Calculated properties

Q: What does r²SCAN+U give for Nd2CuO4 (neodymium cuprate) (Cmce)?
A: The atomic volume is 13 Å³ per atom.
When Nd2CuO4 (I4/mmm) is measured, the volume is 13.57 Å³/atom (293 K, diffraction).

Task: estimate the OFR2 result for LuYLa2O6 (R3).
Answer: atomic volume 15 Å³ per atom

Task: estimate the r2SCAN meta-GGA result for Au4Pd4Zr (I4/mmm).
Answer: atomic volume 17 Å³ per atom

Task: estimate the r2SCAN meta-GGA result for InSnF6 (Fm-3m).
Answer: atomic volume 18 Å³ per atom

Q: What does r2SCAN meta-GGA give for Mg7NaK6H8F13 (P4mm)?
A: The atomic volume is 12 Å³ per atom.

Q: What does r2SCAN meta-GGA give for Ti7N8 (P4/mmm)?
A: The atomic volume is 10 Å³ per atom.

Task: estimate the r2SCAN meta-GGA result for BiAlGa (P-1).
Answer: atomic volume 24 Å³ per atom

Q: What does r2SCAN meta-GGA give for Zn3IrSr (C2/m)?
A: The atomic volume is 20 Å³ per atom.

Task: estimate the r²SCAN+rVV10 result for IrAg3Br8 (R-3m).
Answer: atomic volume 27 Å³ per atom

Q: What does r²SCAN+rVV10 give for C19H14FN3O3 (P-1)?
A: The atomic volume is 10 Å³ per atom.

Task: estimate the r2SCAN meta-GGA result for Ti3Au2B4 (P-3m1).
Answer: atomic volume 12 Å³ per atom

Q: What does PET-OMat-S (machine-learned potential) give for ordered CoSi0.5Ge0.5 (Pm) (4 + 4 superlattice)?
A: The atomic volume is 13 Å³ per atom.

Q: What does r2SCAN meta-GGA give for La4Au2O9 (Pbcn)?
A: The atomic volume is 16 Å³ per atom.
Measurements on La4Au2O9 (Pbcn) find a volume of 15.46 Å³/atom (diffraction).

Q: What does r2SCAN meta-GGA give for Al4AgY3Ba4O15 (P3m1)?
A: The atomic volume is 14 Å³ per atom.

Task: estimate the r2SCAN meta-GGA result for NpCa3N4 (I4/mmm).
Answer: atomic volume 15 Å³ per atom

Q: What does mBEEF give for Ga3In2P4Sb (Imm2)?
A: The atomic volume is 24 Å³ per atom.

Q: What does HSEsol+SOC give for ordered Ba0.25Sr0.75NiSi (I4mm) (at 4 GPa)?
A: The atomic volume is 20 Å³ per atom.

Task: estimate the r2SCAN meta-GGA result for AlBe2LiSe4 (I-42m).
Answer: atomic volume 20 Å³ per atom

Q: What does r2SCAN meta-GGA give for chalcopyrite silver aluminium selenide (-2% uniaxial strain along [100])?
A: The atomic volume is 25 Å³ per atom.
Measurements on unstrained AgAlSe2 (I-42d) find a volume of 23.83 Å³/atom (diffraction).

Q: What does r2SCAN meta-GGA give for ZrScS (P4/nmm)?
A: The atomic volume is 20 Å³ per atom.

Task: estimate the DFT (PBEsol) result for PbCs2Cl2At2 (I4/mmm) (-2% uniaxial strain along [110]).
Answer: atomic volume 43 Å³ per atom

Q: What does r2SCAN meta-GGA give for MoBa3N4 (Pbca)?
A: The atomic volume is 22 Å³ per atom.

Task: estimate the r2SCAN meta-GGA result for VNiAs (P-62m).
Answer: atomic volume 13 Å³ per atom

Task: estimate the r²SCAN+rVV10 result for Fr4AlSbCl12 (P4/mmm).
Answer: atomic volume 31 Å³ per atom

Q: What does r2SCAN meta-GGA give for PdZrAs (Pmmn)?
A: The atomic volume is 17 Å³ per atom.
As measured, PdZrAs (Pmmn) has a volume of 16.72 Å³/atom (diffraction).

Q: What does r2SCAN meta-GGA give for Tl2Mn3S6 (C2/m)?
A: The atomic volume is 22 Å³ per atom.

Task: estimate the B3LYP result for Cs2AgBiBr6 (Fm-3m).
Answer: atomic volume 39 Å³ per atom

Task: estimate the r²SCAN+U result for SnMnCaO4 (Pmc2_1).
Answer: atomic volume 12 Å³ per atom

Q: What does HSE06 hybrid DFT give for RbCs2I3 (P-3m1)?
A: The atomic volume is 57 Å³ per atom.

Task: estimate the r2SCAN meta-GGA result for C15 LaRh2 (Fd-3m).
Answer: atomic volume 19 Å³ per atom
Experiment gives it a volume of 18.49 Å³/atom (diffraction).

Q: What does MACE-MPA-0 (machine-learned potential) give for SnAlPd2 (P2_1/c) (2 + 2 superlattice)?
A: The atomic volume is 18 Å³ per atom.

Q: What does DFT (PBEsol) give for Fe2LaC2 (Fmmm)?
A: The atomic volume is 12 Å³ per atom.